Compound & Space group & Case & Functional & Remark & Result & expt. \\
\hline
Na2C2O4N8·3H2O & C2 & - & r²SCAN & signs depend on the cell's orientation & frequency-doubling coefficient d$_{16}$ 2.57 pm/V; frequency-doubling coefficient d$_{22}$ -2.24 pm/V; frequency-doubling coefficient d$_{14}$ -1.34 pm/V; frequency-doubling coefficient d$_{23}$ 0.11 pm/V & - \\
Sc$_{4}$GeTe$_{4}$ & C2/m & - & r2SCAN0 & - & E$_{form}$ -1.43 eV/atom & - \\
HfTiAs & I4/mmm & - & r²SCAN & - & width of the energy range where the principal components of Re ε differ in sign 0.00 eV; interband ε$_{2}$ averaged over 800–2500 nm 30 & - \\
Na$_{3}$Ca$_{3}$AlSb$_{4}$ & P6$_{3}$mc & - & r2SCAN+rVV10 & - & u$_{rms}$,∥c(Sb, 298 K) 0.121 Å; u$_{rms}$ of Sb perpendicular to c at 298 K 0.109 Å & - \\
Pt3Cu2 & R-3m & - & MEAM (force field) & - & atomic volume 14.1 Å^3/atom & - \\
Ni$_{2}$CoO$_{2}$(BO$_{3}$) & Pbam & - & r2SCAN+U & - & closest B–O contact distance 1.36 Å; closest Co–O contact distance 1.91 Å; closest Ni–O contact distance 1.96 Å & - \\
C$_{16}$Co$_{2}$F$_{24}$Se$_{8}$ & P-1 & - & HSE & - & calculated energy band gap 1.07 eV & - \\
amorphous Si55H31N8O6 at 1.809 g/cm³ & - & - & r2SCAN+rVV10 & a learned potential made the glass & E-modulus 52.005 GPa; ⟨CN⟩ 3.725; average bond length d$_{avg}$ 2.187 Å; formation energy per atom -0.236 eV/atom; pressure -0.613 GPa & - \\
K$_{2}$SrNi(NO$_{2}$)$_{6}$ & Fm-3 & - & r2SCAN+U & - & C11 84.8 GPa; C12 14.8 GPa; C44 12.0 GPa & - \\
Cs$_{2}$VCl$_{6}$ & I4/mmm & - & HSE & - & calculated direct gap E$_{g}$^dir 2.41 eV & - \\
Ga-I & - & - & r²SCAN & - & a-axis CTE at 300 K 31.0 ppm/°C; thermal expansion coefficient along the b axis at 300 K 13.4 ppm/°C; c-axis CTE at 300 K 10.6 ppm/°C & linear thermal expansion coefficient = 18 10⁻⁶/K (polycrystal, 298 K, CRC Handbook value), linear thermal expansion coefficient = 18 10⁻⁶/K (A11) \\
Li$_{5}$La$_{5}$Si$_{4}$N$_{12}$ & P-4b2 & N vacancy (V$_{N}$), site 8i at 0.03 0.33 0.81 & r2SCAN with HSE06 band edges & - & 0–0 transition energy for electron capture starting from charge state +2 2.19 eV; Franck-Condon shift d$_{FC}$ for capture of an electron by a center of charge +2 0.80 eV; average phonon energy for electron capture in charge state +2 60 meV; lower bound on the electron–phonon coupling strength (Huang–Rhys S) for electron capture at defect charge +2 13.2; classical barrier for nonradiative electron capture in the +2 charge state 0.61 eV; peak emission energy E$_{em}$ for electron capture at charge +2 (if radiative) 1.40 eV & - \\
Y$_{2}$FeIr$_{4}$Si$_{3}$ & P-4m2 & - & r²SCAN & metallic, and in good metals electrons carry most of the heat & B/G 2.76; speed of sound (longitudinal) 5.08 km/s; transverse wave speed c$_{T}$ 2.51 km/s; average speed of sound 2.82 km/s; T$_{D}$ 329 K; minimum phonon thermal conductivity 0.86 W/(m·K) & - \\
YSc$_{2}$Cu$_{4}$Ge$_{2}$Si$_{2}$ & Immm & - & r²SCAN & - & EFG V$_{zz}$ (Y) 2.80 ×10²¹ V/m²; electric field gradient asymmetry η at the yttrium nucleus 0.21; EFG V$_{zz}$ (Sc) 1.77 ×10²¹ V/m²; electric field gradient asymmetry η at the scandium nucleus 0.48; Sc quadrupolar coupling constant C$_{Q}$ (absolute value) 9.43 MHz; max. NQR freq. (Sc) 1.97 MHz & - \\
K$_{2}$NiP & Cmcm & double counting: fixed, kelvin: 600 & PBEsol+DMFT at 600 K with a fixed double counting, paramagnetic & - & charge gap of the paramagnetic DMFT solution 0.7 eV; largest dynamically screened local magnetic moment along a single axis in the paramagnetic phase (DMFT) 0.95 Bohr magnetons; maximum DMFT instantaneous local moment √⟨m_z²⟩ 1.07 Bohr magnetons & - \\
La3SbPO & P21/m & - & r2SCAN+rVV10 & - & atomic volume 29.1 Å^3/atom & - \\
KNa$_{2}$CuO$_{2}$ & I4mm & - & an optimally tuned hybrid (PBE-based) & - & tuned short-range Fock exchange fraction α 26.3 %; spread of the Wannier function used for tuning 2.51 Å² & - \\
C12H12AlCl2N & P21, No. 4 & - & r2SCAN+rVV10 shifted to the HSE06 gap & - & photon energy hν at the 1 per micron onset of direct absorption 3.95 eV; calculated offset of the absorption onset above the band gap 0.02 eV; photon energy hν at the 10 per micron onset of direct absorption 3.95 eV; direct-transition absorption coefficient α(589 nm) 0.00 per μm; theoretical maximum power conversion efficiency of a 0.5 μm thick solar cell from direct absorption 0.0 % & - \\
FrWCl$_{6}$ & C2/c & - & r2SCAN+U+rVV10 shifted to the HSE06 gap & - & 589 nm refractive index for polarization 4° off the c-axis 2.28; refractive index n along [010] at λ = 589 nm 2.31; index of refraction at 589 nm approximately perpendicular to the bc-plane 2.33 & - \\
AuBa$_{2}$N & R$\bar{3}$m, No. 166 & positive charge carriers (holes) & HSE06 + spin-orbit coupling & - & maximum power factor per unit relaxation time (PF/τ) at 300 K 39 ×10¹⁰ W/(m K² s); maximum power factor per unit relaxation time (PF/τ) at 600 K 72 ×10¹⁰ W/(m K² s); maximum power factor per unit relaxation time (PF/τ) at 900 K 86 ×10¹⁰ W/(m K² s) & - \\
hexagonal WC & P-6m2 & at 600 K & r²SCAN & - & wavenumber below which vibrational modes carry 50% of the heat current 169 cm⁻¹; wavenumber below which vibrational modes carry 90% of the heat current 230 cm⁻¹ & - \\
ordered Mg$_{0.25}$Hg$_{0.25}$Cd$_{0.5}$Se & I-42m & free holes & HSE06 + spin-orbit coupling & - & maximum power factor per unit relaxation time (PF/τ) at 300 K 7.1 ×10¹⁰ W/(m K² s); maximum power factor per unit relaxation time (PF/τ) at 600 K 24 ×10¹⁰ W/(m K² s); maximum power factor per unit relaxation time (PF/τ) at 900 K 46 ×10¹⁰ W/(m K² s) & - \\
LaRuSn & Pnma & - & r²SCAN & - & g(E$_{F}$) 0.66 per eV per atom & - \\
Sr$_{3}$Au$_{9}$Ag$_{2}$ & C2/m & neutral Sr vacancy (V$_{Sr}$) (16-fold site), 28-atom cell, from the pure elements & HSE & doubtful: it includes the strain energy of another functional's geometry & formation enthalpy 3.41 eV & - \\
Nd$_{5}$Mn$_{2}$O$_{12}$ & C2/m & - & HSE & 4f levels left out & calculated bandgap E$_{g}$ for a single spin orientation 4.04 eV & - \\
Sr$_{2}$Rh$_{2}$Sb & C2/c & - & r²SCAN & - & calculated electronic band gap E$_{g}$ with SOC included 0.00 eV & - \\
MgNiIr4Ga2 & P4/mmm & - & r²SCAN & - & net magnetic moment μ 0.25 μ_B/atom & - \\
Mn$_{5}$Cr(PO$_{4}$)$_{6}$ & P1 & - & r2SCAN+U & - & C24 0.3 GPa; C25 2.4 GPa; C26 12.2 GPa; C34 6.2 GPa; C35 6.5 GPa; C36 -0.1 GPa & - \\
SbO & P-3m1 & - & r2SCAN+D3(BJ) & without LO-TO splitting & ω$_{max}$(Γ) 358 cm⁻¹ & - \\
CrNi$_{14}$Si & P4/mmm & - & r²SCAN & - & atomic volume 10.6 Å^3/atom & - \\
CdTlAsSe & R3m & - & GGA-PBEsol & - & wavenumber of the lowest-lying optical phonon at the Brillouin zone centre (negative if imaginary) 29.81 cm⁻¹ & - \\
Ru2PtCu4Al3 & P3m1 & - & MACE-MPA-0 (machine-learned potential) & - & atomic volume 15.1 Å^3/atom & - \\